{"formula": "Ta4Ni2O (eta (filled Ti2Ni type), Fd-3m, Z = 16)", "source": "lab-measured", "unit cell volume [Å³]": 1549}
{"formula": "LaInNi5 (P63/mmc, 28 atoms per cell, single crystal, single-crystal X-ray diffraction)", "source": "lab-measured", "unit cell volume [Å³]": 424.9}
{"formula": "Ba2GdNbO6 (I4/m, Z = 2, powder, 295 K, combined synchrotron X-ray and neutron Rietveld refinement)", "source": "lab-measured", "unit cell volume [Å³]": 306.2}
{"formula": "BaRuO3 (6H, P63/mmc, Z = 6, ceramic)", "source": "lab-measured", "unit cell volume [Å³]": 395.3}
{"formula": "PuTe (Fm-3m, 8 atoms per cell, diffraction)", "source": "lab-measured", "unit cell volume [Å³]": 236.4}
{"formula": "CeAs (NaCl structure, Fm-3m, Z = 4)", "source": "lab-measured", "unit cell volume [Å³]": 225.4}
{"formula": "ZrP (β, TiAs type, P63/mmc, Z = 4, 298 K)", "source": "lab-measured", "unit cell volume [Å³]": 147.6}
{"formula": "Mo3Al (A15, Pm-3n, Z = 2)", "source": "lab-measured", "unit cell volume [Å³]": 121.3}
{"formula": "NiSbS (ullmannite, P213, Z = 4)", "source": "lab-measured", "unit cell volume [Å³]": 209.6}
{"formula": "H4C6IClO (P21/c, 52 atoms per cell, 296 K, diffraction)", "source": "lab-measured", "unit cell volume [Å³]": 739.9}
{"formula": "Nb2Bi2PbO9 (P4/mmm, Z = 4, diffraction)", "source": "lab-measured", "unit cell volume [Å³]": 789.9}
{"formula": "B12Si3 (R-3m, hexagonal axes, 45 atoms per cell)", "source": "lab-measured", "unit cell volume [Å³]": 441.9}